First-principles data

According to r²SCAN+rVV10, Bi₂Yb₂RbCs in No. 99 has a calculated electronic band gap of 0.16 eV.
According to diffusion Monte Carlo on cohesion (with LDA's fixed nodes, against r²SCAN+rVV10), Sb₄Se₃SI₄ in No. 6 has a cohesive energy correction ΔE_coh from diffusion quantum Monte Carlo of -0.17 eV/atom.
According to r²SCAN+U, MnBaB₂O₅ in No. 14 (at T = 300 K) has a lattice contribution to the thermal conductivity parallel to a of 2.6 W/mK, a lattice thermal conductivity κ_l in the b direction of 2.3 W/mK and a c-axis lattice thermal conductivity of 2.4 W/mK.
According to DFT (r2SCAN), Rh₂Nb₅Ta₅ in No. 12 has a DOS at E_F of 0.61 per eV per atom.
At the r²SCAN+rVV10 level, AgBa₂N in No. 63 shows an electric field gradient V_zz at Ag of 3.96 ×10²¹ V/m², an EFG asymmetry parameter η at the Ag site of 0.89, an electric field gradient V_zz at N of -0.30 ×10²¹ V/m², an EFG asymmetry parameter η at the N site of 0.50, a magnitude of C_Q(N) of 0.149 MHz and a maximum nitrogen nuclear quadrupole resonance (NQR) frequency of 0.130 MHz.
According to DFT (r2SCAN), Cu₅Ge₂S₇ in No. 5 has a V/N of 18.1 Å³/atom.
According to DFT (r2SCAN), a neutral As-on-P antisite (As_P) in In₂BPAs₂ in No. 44 (pure-element reservoirs, 30-atom supercell) has a defect formation energy of -0.01 eV.
According to DFT-PBEsol, a neutral Sc-on-As antisite (Sc_As) in ScSrAs in No. 129 (pure-element reservoirs, 48-atom supercell) has a defect formation energy of 4.88 eV.
According to DFT (r2SCAN), Zn₁₁PdCa in No. 12 has a real part of the relative permittivity at 633 nm of -16 and an imaginary part of the dielectric constant at a wavelength of 633 nm of 19.
At the r²SCAN+DMFT at 600 K with a fixed double counting, paramagnetic level, Ir₇Fe in No. 225 (double counting: fixed, kelvin: 600) shows an energy gap from paramagnetic DMFT of 0.0 eV and a largest DMFT instantaneous on-site magnetic moment (z component) of 2.09 μ_B.
According to DFT (r2SCAN), infinite-layer CuCaO₂ (biaxial ε_∥ = +3%, (100) plane) has a V/N of 12.1 Å³/atom.
At the DFT (LDA) level, farringtonite Mg3(PO4)2 in P21/c shows a lattice parameter along the a axis of 5.050 Å, a lattice parameter b of 8.105 Å, a unit cell dimension c of 8.749 Å and a ∠(a, c) of 121.11 degrees. Measurements on it find a = 7.604, b = 8.239, c = 5.079 Å (farringtonite, Mg3(PO4)2-I, 298 K, P21/n setting, powder XRD, on the paper's own axes).
According to DFT (r2SCAN), InCo₄Hf in No. 216 has a real part of the relative permittivity at 633 nm of -2.5 and an imaginary part of the dielectric constant at a wavelength of 633 nm of 30.
At the rev-vdW-DF2 level, LiH₃NBr in No. 4 shows a V/N of 13.3 Å³/atom.
According to DFT (r2SCAN), Pd₅MgY₄ in No. 123 has a V/N of 20.4 Å³/atom.
At the r²SCAN+rVV10 level, C₂H₈Br₃CuNO in No. 2 shows an electric field gradient V_zz at N of 1.60 ×10²¹ V/m², an EFG asymmetry parameter η at the N site of 0.42, a magnitude of C_Q(N) of 0.789 MHz, a maximum nitrogen nuclear quadrupole resonance (NQR) frequency of 0.675 MHz, an electric field gradient V_zz at Cu of -12.2 ×10²¹ V/m² and an EFG asymmetry parameter η at the Cu site of 0.21.
According to DFT (r2SCAN), Ag₃CeAs₂ in No. 164 (in the CeAg₃Sb₂ lattice) has a magnetic moment of 0.16 μ_B/atom.
At the DFT (r2SCAN) level, Al₄Ru₃Ni in No. 47 shows a plasma frequency of 5.28 eV, a √⟨v_F²⟩ of 5.26 ×10⁵ m/s, a figure of merit ρ_0λ of 11.3 ×10⁻¹⁶ Ω m², a ħω_p,min of 4.78 eV, a largest principal plasma frequency of 5.75 eV and a ρ_0λ along the best axis of 10.1 ×10⁻¹⁶ Ω m².
According to HSE06 with spin–orbit coupling, half-Heusler BiRhHf has a Seebeck coefficient at zero doping and 600 K with 1/τ(E) ∝ DOS(E) of -534 uV/K and a Seebeck coefficient at zero doping and 900 K with 1/τ(E) ∝ DOS(E) of -332 uV/K.
At the DFT (r2SCAN) level, Rh₂NiY₂Si₃ in No. 38 (remark: metallic, and in good metals electrons carry most of the heat) shows a ratio of bulk to shear moduli (K/G) of 1.82, a longitudinal speed of sound of 6.29 km/s, a shear sound velocity of 3.54 km/s, a Debye-averaged speed of sound of 3.94 km/s, a Debye temperature of 457 K and a minimum lattice thermal conductivity κ_min of 1.1 W/mK.
According to DFT (r2SCAN), Sc₄GeSiN₂ in No. 187 has a C_abs/V of a small sphere in water (400–700 nm) of 17 μm²/μm³ and a C_abs/V of a small sphere in water (700–1350 nm) of 5.6 μm²/μm³.
At the hybrid DFT (HSE06) level, the Sr vacancy (V_Sr) in β-distrontium silicate in No. 14 (4e site (0.31, 0.16, 0.08)) shows a charge-state transition level (0/2+) referenced to the VBM of 0.28 eV, a charge-state transition level (0/2+) under the CBM of 6.06 eV, a charge-state transition level (-/0) referenced to the VBM of 0.94 eV, a charge-state transition level (-/0) under the CBM of 5.40 eV, a charge-state transition level (2-/-) referenced to the VBM of 1.25 eV and a charge-state transition level (2-/-) under the CBM of 5.09 eV.
According to r²SCAN+rVV10, SnO in Pmn21 (remark: without LO-TO splitting) has a maximum zone-center phonon frequency (no LO-TO splitting) of 518 cm⁻¹.
According to HSE06 with spin–orbit coupling, Hg3ZnS4 in P-43m has a 600 K thermoelectric power (TEP) without doping of -617 uV/K and a 900 K thermoelectric power (TEP) without doping of -384 uV/K.